Simulation summary

Q: What does r²SCAN give for FeBi2PbO6 (R3) (R3 order with 29% unlike pairs)?
A: The atomic volume is 14.5 Å³ per atom.

Task: estimate the r2SCAN+U result for KPu4Cl12 (Im-3).
Answer: unscreened plasma frequency 0.46 eV, r.m.s. Fermi speed 0.65 ×10⁵ m/s, product of resistivity and mean free path 161 ×10⁻¹⁶ Ω m² and spin polarization of the current 100 %

Task: estimate the r2SCAN+rVV10 result for (NH4)2CuF4·2H2O (C2/c).
Answer: magnetic moment 0.00 Bohr magnetons per atom

Q: What does r2SCAN+rVV10 give for the Au_Ni defect in VNi2PO7 (Cm) (1/6 substitution)?
A: The total spin magnetic moment of the cell is 11 Bohr magnetons and the largest local magnetic moment (spin contribution) is 1.710 Bohr magnetons.

Q: What does GGA-PBEsol give for GaPd6Mg (P4/mmm)?
A: The density of electronic states g(E) within roughly 0.2 eV on either side of the Fermi level is 0.965 states/eV per atom, the Hill-averaged shear modulus GH is 45.42 GPa, the VRH-averaged elastic modulus E is 125.0 GPa, the C11 is 193.1 GPa, the C12 is 156.0 GPa and the C13 is 152.5 GPa.

Q: What does r2SCAN+rVV10 give for Bi2SnAu3 (Cmcm)?
A: The enthalpy of formation is -0.05 eV/atom.

Q: What does HISS give for a freestanding sheet of Mo2TaS3Se3 (Cm) (number of layers: 2) (remark: doubtful)?
A: The electron work function is 5.97 eV.

Task: estimate the r2SCAN with HSE06 band edges result for the Al_Mg defect in ordered MgSn0.5Si0.5P2 (I-4) (2a site at (0, 0, 0)) (remark: further charges may be stable).
Answer: unpaired electron count at charge +1 0.00 and unpaired electron count at charge 0 1

Q: What does r²SCAN give for Au2YBa (P4/mmm)?
A: The ρλ along the worst axis is 12.9 ×10⁻¹⁶ Ω m².

Task: estimate the HSE result for Ag on Zn's site next to Li on Zn's site in wurtzite ZnO (P63mc) (remark: Li_Zn probably holds its hole too weakly here).
Answer: pair binding energy for (Ag_Zn-Li_Zn)× from Ag_Zn• + Li_Zn′ (positive = bound) 0.58 eV, pair binding energy for (Ag_Zn-Li_Zn)′ from Ag_Zn× + Li_Zn′ (positive = bound) 0.19 eV and pair binding energy for (Ag_Zn-Li_Zn)′′ from Ag_Zn′ + Li_Zn′ (positive = bound) -0.43 eV

Q: What does r2SCAN+U give for FeSrF5 (C2/c)?
A: The n-type DOS effective mass is 40 m₀, the 300 K effective density of conduction-band states NC is 6.4e+21 cm^-3, the gap to the next-higher conduction band in the same spin channel is 0.13 eV, the hole mass is 8.6 m₀, the density of states effective mass of holes is 16 m₀ and the hole effective density of states (Nv) at 300 K is 1.6e+21 cm^-3.

Task: estimate the r2SCAN+SOC result for electron transport in LaSeO3F (P21/m).
Answer: Seebeck coefficient α for a doping density of 1e+18/cm³ at 600 K -756 μV/K, Seebeck coefficient α for a doping density of 1e+19/cm³ at 600 K -558 μV/K, Seebeck coefficient α for a doping density of 1e+20/cm³ at 600 K -361 μV/K and Seebeck coefficient α for a doping density of 1e+21/cm³ at 600 K -170 μV/K

Q: What does r²SCAN give for antiferroelectric orthorhombic NbNaO3 (Pbcm)?
A: The Nb-site Vzz is 2.87 ×10²¹ V/m², the Nb-site field-gradient asymmetry parameter is 0.85, the abs(CQ) for Nb is 22.2 MHz and the highest Nb NQR frequency is 3.48 MHz.
Experimentally, NbNaO3 (Pmc21) has a field gradient asymmetry of 0.7 (for Nb, give or take 0.1, by nuclear magnetic resonance) and a quadrupole coupling of 20.3 MHz (for Nb, for ⁹³Nb, by nuclear magnetic resonance).

Task: estimate the r²SCAN result for Al3RhV12 (Pmmm).
Answer: Fermi-level density of states 1.16 per eV per atom

Task: estimate the r²SCAN result for Mg6CoGa2 (Imm2).
Answer: Fermi-level density of states 0.35 per eV per atom

Q: What does r²SCAN give for NaSmGeO4 (Pnma)?
A: The modulus of rigidity (G) is 42.2 GPa, the elastic modulus (E) is 109 GPa, the Poisson ratio (ν) is 0.30, the mass per unit volume is 5.07 g/cm³, the bulk modulus (K) is 89.7 GPa and the A^U is 0.01.
In experiments on NaSmGeO4 (Pna21), the density is 5.13 g/cm³ (single crystal, X-ray density, X-ray diffraction).

Q: What does r2SCAN+rVV10 give for the IrO2(110)–1L-MoSSe (S side down) interface?
A: The unrelaxed W_sep is 0.449 J/m^2, the interfacial spacing is 2.29 Å, the work function Φ of the contact is 6.06 eV and the sheet-induced vacuum level shift is -1.20 eV.

Task: estimate the HSE result for In4CdP4Se (R3m).
Answer: calculated VBM–CBM gap 1.25 eV

Task: estimate the r2SCAN+rVV10 with HSE06 band edges result for R-3c Cr2O3(10-11) grown on R-3c Al2O3(01-12), lattice match 3.
Answer: valence band step from Al2O3 to Cr2O3 1.30 eV and conduction band step from Al2O3 to Cr2O3 -2.35 eV

Q: What does r²SCAN give for GaHf5S8 (C2/m) (remark: metallic, and in good metals electrons carry most of the heat)?
A: The bulk modulus divided by modulus of rigidity is 1.73, the longitudinal wave speed cL is 3.85 km s⁻¹, the shear-wave speed cs is 2.20 km s⁻¹, the vm is 2.44 km s⁻¹, the θD is 263 K and the theoretical minimum κL is 0.60 W/mK.

Q: What does r²SCAN give for a Mg3La contact to BP(001)?
A: The interfacial energy γ is -0.04 J/m^2.

Task: estimate the r²SCAN result for ZrHgF6 (P-31c).
Answer: electron effective mass m* 0.85 m₀

Task: estimate the r²SCAN result for TaW (Pm-3m).
Answer: (1/ρ)(dρ/dT) at 300 K 0.36 % per K, electrical resistivity at 77 K 1.0 μΩ-cm, electrical resistivity ρ at 300 K of a 8 nm wire oriented along the most favourable of the three axes 16 μΩ-cm, current-weighted electron mean free path at 300 K 11 nm, Drude scattering time τ at 300 K 11 fs and electron thermal conductivity ke at 300 K (WF law) 110 W/mK

Q: What does r²SCAN give for 197Au Mössbauer spectroscopy of ZnAuYCa (F-43m)?
A: The Au Mössbauer ΔEQ is 0.00 mm/s.

Q: What does r²SCAN give for PtZnIn (F-43m)?
A: The CIELAB lightness L* is 91, the color coordinate a* is -2, the color parameter b* is 16 and the metric chroma C*ab is 16.

Task: estimate the r²SCAN result for TaNpO6 (C2/m).
Answer: calculated VBM–CBM gap 1.13 eV

Task: estimate the r²SCAN result for the Sb_Si defect in Mo4W2C5Si (P3m1) (1/4 substitution).
Answer: cell length a 2.940 Å, length of lattice vector c 17.99 Å, average nearest-neighbor distance at the 6-coordinate dopant site 2.643 Å and change in average atomic volume 1.349 %

Task: estimate the r²SCAN result for Ti2Mn2Ir2GaAl (C222).
Answer: enthalpy of formation -0.69 eV/atom

Task: estimate the r2SCAN+rVV10 result for ordered K1.5Li0.5US3 (C2/m).
Answer: Fermi-level density of states 0.18 per eV per atom

Q: What does r2SCAN with HSE06 band edges give for the B_i defect in MgB2C2 (Cmce) (remark: further charges may be stable)?
A: The unpaired electron count at charge +3 is 0.00, the unpaired electron count at charge +2 is 1, the unpaired electron count at charge +1 is 0.00 and the unpaired electron count at charge 0 is 1.

Q: What does r²SCAN give for Ti5MgS10 (P-1)?
A: The K0 is 50 GPa.

Q: What does r²SCAN give for a (001) slab of Pt2Co (I4/mmm) (Pt-terminated, with Co beneath)?
A: The surface formation energy is 1.62 J/m^2.